Calculations on Nb<sub>5</sub>Os (Cmmm) with DFT-r2SCAN yield a shear modulus of 80 GPa and a Young's modulus of 213 GPa.
Calculations on Na4PaNp3Se8 (R-3m) with r²SCAN+rVV10 yield a nearest neighbours (Pa–Se) of 2.90 Å, a nearest neighbours (Np–Se) of 2.93 Å and a nearest neighbours (Na–Se) of 3.00 Å.
Calculations on AgLu<sub>2</sub>Ni (P4/mmm) with DFT-r2SCAN yield a density of 10.78 g/cm³, an energy above competing phases of 20 meV/atom, a cohesive energy of 4.38 eV/atom and a states at Fermi level of 0.63 per eV per atom.
Calculations on a-Ge<sub>41</sub>Sb<sub>7</sub>Se<sub>28</sub>S<sub>24</sub> with r²SCAN+rVV10 (remark: a learned potential made the glass; this method failed its lab check; its conductivities tend to be low) yield a Allen-Feldman thermal conductivity (600 K) of 0.204 W/(m K).
Calculations on YIn(PO4)2 (I-4m2) with r²SCAN+rVV10 yield a formation energy of -2.81 eV per atom.
Calculations on C<sub>4</sub>H<sub>14</sub>MgN<sub>2</sub>O<sub>10</sub>P<sub>2</sub> (P2<sub>1</sub>) with r²SCAN+rVV10 shifted to the HSE06 gap yield a refractive index at long wavelengths of 1.59, an electronic permittivity of 2.53, a refractive index at 589 nm of 1.60, a birefringence at long wavelengths of 0.098, a birefringence at 589 nm of 0.104 and a Abbe number of 67.
With DFT-HSE06, we obtain for F on O's site next to a vacancy of O in cubic Y2O3 (Ia-3) a binding energy (positive if they attract) (F_O(+1) + v_O(+2) → F_O–v_O(+3)) of -0.51 eV, a binding energy (positive if they attract) (F_O(+1) + v_O(+1) → F_O–v_O(+2)) of -0.26 eV, a binding energy (positive if they attract) (F_O(+1) + v_O(0) → F_O–v_O(+1)) of 0.05 eV, a binding energy (positive if they attract) (F_O(0) + v_O(0) → F_O–v_O(0)) of 0.13 eV and a binding energy (positive if they attract) (F_O(-1) + v_O(-1) → F_O–v_O(-2)) of -0.04 eV.
Calculations on Ag<sub>3</sub>F<sub>4</sub> (I-42d) with r²SCAN and HSE06 yield a largest shear thickness coupling k2 of 1.4 %, a largest clamped film e31f of 0.19 C/m² and a largest harvesting figure of 0.25 GPa.
Calculations on CsRuV2O8 (C2/m) with r²SCAN shifted to the HSE06 gap yield a theoretical onset above band gap of 0.00 eV, an onset of direct absorption at 10 per μm of 2.55 eV, a direct absorption at 589 nm of 0.00 per μm and an efficiency of an ideal solar cell 0.5 μm thick by direct absorption of 17.2 %.
With DFT-r2SCAN, we obtain for the (010) surface plane of AgLa<sub>2</sub>OP<sub>2</sub> (C2/m) (outermost layer AgLa2OP2, subsurface AgLa2OP2) a surface energy of 1.04 J/m².
With DFT-HSE06, we obtain for ordered InSe<sub>0.75</sub>S<sub>0.25</sub> (Pmn2<sub>1</sub>) a theoretical layer band gap of 1.89 eV.
With DFT-r2SCAN, we obtain for MoO<sub>33</sub>Ta<sub>12</sub> (C2) (remark: signs depend on the cell's orientation) an electrons' part of the Pockels coefficient (r32) of -0.13 pm/V, an electrons' part of the Pockels coefficient (r12) of 0.13 pm/V, an electrons' part of the Pockels coefficient (r41) of 0.02 pm/V, an electrons' part of the Pockels coefficient (r22) of 0.00 pm/V, an electrons' part of the Pockels coefficient (r63) of 0.02 pm/V and an electrons' part of the Pockels coefficient (r43) of -0.13 pm/V.
With B3LYP, we obtain for Al<sub>17</sub>Au<sub>18</sub>PS<sub>36</sub> (P-3m1) a magnetic moment of 0.00 μB per atom.
With DFT-r2SCAN, we obtain for Ge<sub>3</sub>Rh<sub>5</sub> (Pbam) a width of hyperbolic range of 0.00 eV and a mean interband ε2 from 800 to 2500 nm of 38.
Calculations on Cr<sub>4</sub>HO<sub>6</sub> (R3) with r²SCAN+U yield a theoretical band gap of 2.38 eV.
With r²SCAN+U, we obtain for AlO<sub>4</sub>W (P2<sub>1</sub>/c) a mean Bader basin volume (Al) of 3.3 Å³, a mean Bader basin volume (W) of 9.6 Å³ and a mean Bader basin volume (O) of 12.0 Å³.
With r²SCAN+rVV10, we obtain for Cl<sub>6</sub>CsHPd (P-1) a distance to the next valence band of 0.04 eV.
With DFT-HSE06, we obtain for the 4f7/2 core orbital of lead in O<sub>6</sub>Pb<sub>2</sub>TiZr (R3m) a binding energy from the valence band top of 134.89 eV.
With r²SCAN with HSE06 band edges, we obtain for the point defect Va<sub>Nd</sub> in Er<sub>3</sub>NdS<sub>6</sub> (P2<sub>1</sub>/m) (at the chemical potential limit most favorable to the defect) (remark: further charges may be stable) a formation energy with Fermi level in mid gap of 2.02 eV.
With PBE0, we obtain for α-SiZr a lattice constant a of 6.974 Å, a lattice constant b of 3.786 Å and a lattice constant c of 5.291 Å. In the lab, SiZr (Pnma) shows a = 6.993, b = 3.784, c = 5.3 Å (powder, Debye-Scherrer XRD, on the paper's own axes).
Calculations on the (100) surface plane of CdHgOSe (Pca2<sub>1</sub>) (thickness t = 16.7 Å) with DFT-HSE06 yield a theoretical band gap of 0.80 eV.
Calculations on F<sub>2</sub>Ho<sub>2</sub>OSe (P6<sub>3</sub>/m) with DFT-r2SCAN yield a nearest neighbours (Ho–O) of 2.23 Å, a nearest neighbours (Ho–F) of 2.32 Å and a nearest neighbours (Ho–Se) of 2.99 Å.
With HSE06+SOC, we obtain for holes in InTa3O9 (P21/m) a Seebeck coefficient at 600 K (doping 1e+18 per cm³) of 799 μV/K, a Seebeck coefficient at 600 K (doping 1e+19 per cm³) of 600 μV/K, a Seebeck coefficient at 600 K (doping 1e+20 per cm³) of 403 μV/K and a Seebeck coefficient at 600 K (doping 1e+21 per cm³) of 211 μV/K.
With r²SCAN+U, we obtain for MnSb2O6Te (C2/c) an electrons per atom (filled shells, Mn 3d) of 5.1, a band centre from the valence band top (filled shells, Mn 3d) of -2.88 eV, an electrons per atom (filled shells, Sb 5s) of 1.6, a band centre from the valence band top (filled shells, Sb 5s) of -6.91 eV, an electrons per atom (filled shells, Sb 5p) of 1.5 and a band centre from the valence band top (filled shells, Sb 5p) of -4.21 eV.